{"compound": "NaTlBaCl6", "space_group": "P312", "method": "hybrid DFT (HSE06)", "calculated bandgap energy [eV]": 3.73}
{"compound": "LaPd2PtP", "space_group": "P4/nmm", "method": "DFT (r2SCAN)", "calculated bandgap energy [eV]": 0.00}
{"compound": "SnHfO₃", "space_group": "R3m", "system": "-4.5% biaxial strain in the (0001) plane, other dimensions held", "method": "DFT (PBEsol)", "calculated bandgap energy [eV]": 2.42}
{"compound": "Li₂La₂Ge₃", "space_group": "Cmcm", "method": "DFT (r2SCAN)", "calculated bandgap energy [eV]": 0.00}
{"compound": "lithium calcium silicate", "space_group": "I4̄2m", "method": "TASK", "calculated bandgap energy [eV]": 7.96}
{"compound": "SrPb₄Se₅", "space_group": "Immm", "method": "hybrid DFT (HSE06)", "calculated bandgap energy [eV]": 1.35}
{"compound": "PdGeS₂Se", "space_group": "C2/m", "method": "DD-RSH-CAM", "calculated bandgap energy [eV]": 2.40}
{"compound": "CdHgZn₂Te₄", "space_group": "Cm", "system": "+1% uniaxial strain along [100]", "method": "DD-RSH-CAM", "calculated bandgap energy [eV]": 1.41}
{"compound": "SrGa₃(BO₃)₄", "space_group": "R32", "method": "DFT (r2SCAN)", "calculated bandgap energy [eV]": 0.00}
{"compound": "In₂GaP₃", "space_group": "P3m1", "system": "-1.5% biaxial strain in the (0001) plane", "method": "hybrid DFT (HSE06)", "calculated bandgap energy [eV]": 1.48}
{"compound": "CaLa3Fe2Ti2P2N6", "space_group": "P4mm", "method": "DFT (r2SCAN)", "calculated bandgap energy [eV]": 0.00}
{"compound": "KTP-type thallium titanyl phosphate", "method": "hybrid DFT (HSE06)", "calculated bandgap energy [eV]": 3.94}
{"compound": "vanadia", "space_group": "C2/m", "lab value": "V2O5 (orthorhombic Pmmn): optical gap = 2.11 eV (powder, 300 K, UV-vis diffuse reflectance)", "method": "hybrid DFT (HSE06)", "calculated bandgap energy [eV]": 3.14}
{"compound": "K₂ZnSiS₄", "space_group": "I4̄", "method": "DD-r2SCANH", "calculated bandgap energy [eV]": 5.42}
{"compound": "Mg₆Ni₅Rh", "space_group": "Cmmm", "method": "DFT (r2SCAN)", "calculated bandgap energy [eV]": 0.00}
{"compound": "Cd₈S₆SeTe", "space_group": "R3m", "system": "-1% uniaxial strain along [0001]", "method": "r2SCAN50", "calculated bandgap energy [eV]": 2.87}
{"compound": "La₂InGa", "space_group": "P4/mmm", "system": "(110) slab, 10.7 Å film", "method": "HISS+SOC", "calculated bandgap energy [eV]": 0.00}
{"compound": "Zn₃(SeH)₂Se₂", "space_group": "Fdd2", "method": "hybrid DFT (HSE06)", "calculated bandgap energy [eV]": 3.02}
{"compound": "B20 PtAl", "system": "-1.6% uniaxial strain along [001]", "lab value": "unstrained PtAl (cubic chiral B20 (FeSi type), P213): band gap = 0 eV (metallic, no gap)", "method": "TASK", "calculated bandgap energy [eV]": 0.00}
{"compound": "Rb3LiPb4", "space_group": "Cmcm", "method": "hybrid DFT (HSE06)", "calculated bandgap energy [eV]": 0.55}
{"compound": "Ga₃NPSb", "space_group": "P3m1", "system": "at 4 GPa", "method": "DFT (LDA)", "calculated bandgap energy [eV]": 0.00}
{"compound": "C₃H₃N₃S₃", "space_group": "P1̄", "method": "hybrid DFT (HSE06)", "calculated bandgap energy [eV]": 3.00}
{"compound": "ZrW4O12", "space_group": "I4/mmm", "method": "hybrid DFT (HSE06)", "calculated bandgap energy [eV]": 0.00}
{"compound": "Rb₂ZnSn", "space_group": "Cmcm", "method": "hybrid DFT (HSE06)", "calculated bandgap energy [eV]": 0.83}
{"compound": "Hf2TaVS8", "space_group": "P3m1", "method": "hybrid DFT (HSE06)", "calculated bandgap energy [eV]": 0.00}
{"compound": "BaGa(BO₃)F₂", "space_group": "P6₃/m", "method": "hybrid DFT (HSE06)", "calculated bandgap energy [eV]": 7.21}
{"compound": "Y₄UP₅", "space_group": "Immm", "method": "DFT (r2SCAN)", "calculated bandgap energy [eV]": 0.00}
{"compound": "La₂Nd₂O₄Se₃", "space_group": "Amm2", "method": "hybrid DFT (HSE06)", "remark": "4f levels left out", "calculated bandgap energy [eV]": 2.16}
{"compound": "Ca₃ZnON₂", "space_group": "P4/mmm", "method": "hybrid DFT (HSE06)", "calculated bandgap energy [eV]": 1.49}
{"compound": "Rb2MnGeS4", "space_group": "I-42m", "method": "hybrid DFT (HSE06)", "calculated bandgap energy [eV]": 3.29}
{"compound": "SrNb₂Au₂", "space_group": "I4/mmm", "method": "vdW-DF3-opt2", "calculated bandgap energy [eV]": 0.00}
{"compound": "La₆RhCo₂", "space_group": "P3̄1m", "system": "(112̄0) slab, 13.9 Å film", "method": "rMS-RPBEl", "calculated bandgap energy [eV]": 0.00}